formula & space group & case & theory & remark & result & expt. \\
\hline
Cl$_4$CuRb$_2$ & Cmce & - & HSE06+D3 & - & unit cell dimension a 15.424 Å; lattice constant b 7.063 Å; c lattice constant 7.063 Å & a = 15.54 Å (295 K, neutron powder diffraction, on the paper's own axes) \\
Au$_6$La$_2$Sr & P6/mmm & - & r2SCAN meta-GGA & - & N(E$_F$) including spin-orbit coupling 0.61 per eV per atom & - \\
GaN–a-Ho$_{0.7}$Ti$_{0.3}$O$_{1.2}$N$_{0.3}$ interface & - & - & r²SCAN with hybrid band edges & a learned potential made the glass; this method failed a lab check: barrier for electrons; 4f levels left out & ΔE$_c$ (Ho$_{0.7}$Ti$_{0.3}$O$_{1.2}$N$_{0.3}$ relative to GaN) 0.965 eV & - \\
AsLaS$_3$ & Pna2$_1$ & - & r²SCANh & - & mean atomic volume 23.9 Å3/atom & - \\
LaAg2Al4 & Cmmm & - & r2SCAN meta-GGA & - & hyperbolic bandwidth 0.00 eV; average imaginary part of the interband relative permittivity (800–2500 nm) 46 & - \\
BaSn2IF5 & Pmma & holes & r²SCAN + SOC & - & (PF/τ)_max (300 K) 5.3 ×10¹⁰ W/(m K² s); (PF/τ)_max (600 K) 8.9 ×10¹⁰ W/(m K² s); (PF/τ)_max (900 K) 12 ×10¹⁰ W/(m K² s) & - \\
Ba$_2$MgSi$_4$Zn$_3$ & P-4m2 & - & r2SCAN meta-GGA & - & interband part of Im ε(ω) at a photon energy of 3 eV 20; interband part of Im ε(ω) at a photon energy of 5 eV 7.2 & - \\
HN$_2$P & P2/c & - & r2SCAN meta-GGA & - & α$_e$ 2.74; e⁻ polaron binding energy 232 meV; e⁻ polaron eff. mass 2.6 m_0; effective longitudinal optical phonon frequency 84 meV & - \\
AuBa$_2$Pd$_3$Sb$_4$ & P-4m2 & - & r²SCAN+rVV10 & - & hyperbolic bandwidth 0.00 eV; average imaginary part of the interband relative permittivity (800–2500 nm) 28 & - \\
Mo on CdZnTe$_2$(001) & - & - & r²SCAN with HSE06 band edges & this method failed a lab check: a barrier's change between two contacts on one III–V crystal; this method failed a lab check: a barrier's change between two nitrides or other such compounds on Si or Ge & electron barrier height 0.82 eV & - \\
BaPdSi & P2$_1$3 & - & r2SCAN meta-GGA & - & E$_f$ -0.80 eV/atom & - \\
monoclinic NaUO$_{5}$P & C2/c & - & HSE06 hybrid DFT & - & maximum absolute local magnetic moment on U (atomic-sphere integration) 1.63 μB & - \\
L12 ZrPt3 & Pm-3m & - & PBEsol + SOC & - & plasma frequency 2.2 eV; ⟨v_F²⟩^(1/2) 0.50 ×10⁶ m/s; Allen–Dynes logarithmically averaged phonon energy 14 meV; α²F(ω)/ω-weighted RMS phonon energy 18 meV; electron-phonon coupling constant λ times mean square phonon energy 17 meV²; λ-weighted median phonon energy 17 meV & - \\
C6H6O7 & P212121 & at 1 GPa & DD-r²SCANH & - & calculated smallest valence-to-conduction band gap at the same k-point 8.880 eV & - \\
RuW$_8$ & I4/mmm & - & r2SCAN meta-GGA & - & E$_f$ 0.09 eV/atom & - \\
BrHfISe$_2$ & P-1 & - & r²SCAN+rVV10 & - & mean atomic volume 29.6 Å3/atom & - \\
Br$_4$HTl$_3$ & Pmn2$_1$ & - & r²SCAN+rVV10 & - & EFG tensor eigenvalue V$_{zz}$ for H 0.57 ×10²¹ V/m²; asymmetry parameter of the electric field gradient at H 0.01; H quadrupolar coupling constant C$_Q$ (absolute value) 0.039 MHz; highest NQR transition frequency for H 0.029 MHz & - \\
GdO$_3$Sc & Pnma & - & r2SCAN meta-GGA & without LO-TO splitting & top zone-centre optical mode 663 cm⁻¹ & highest zone-centre phonon 669 cm⁻¹ (single crystal, polarized Raman scattering at room temperature) \\
HgSnBi & I4mm & on the lattice of InSnBi & mBEEF & - & D(E) averaged from about 0.2 eV below to about 0.2 eV above E$_F$ 0.528 states/eV per atom; average Fermi velocity 9.472 10⁵ m/s & - \\
Cd4ZnSe5 & I-4 & -1.2% biaxial strain in the (001) plane & r2SCAN meta-GGA & - & mean atomic volume 27.3 Å3/atom & - \\
FeMg$_3$O$_4$ & P-1 & - & r²SCAN+U & - & conduction-band effective mass 6.60 m_0 & - \\
AuMgZn & P4/nmm & (110) facet & r2SCAN meta-GGA & - & surface energy σ 0.83 J m-2 & - \\
half-Heusler RuSbV & - & for T = 300 K & r2SCAN meta-GGA & - & median free path ℓ of the phonons that carry heat 65 nm; median velocity of the phonons responsible for heat conduction 2.5 km s⁻¹; median lifetime of heat-carrying phonons 20 ps & - \\
GeKRbZn & Amm2 & barium incorporated on the potassium sublattice (BaK), 1 out of 8 & vdW-DF2 & - & calculated largest energy gap near the Fermi level 0.255 eV; calculated electronic gap between occupied and empty levels 0.000 eV & - \\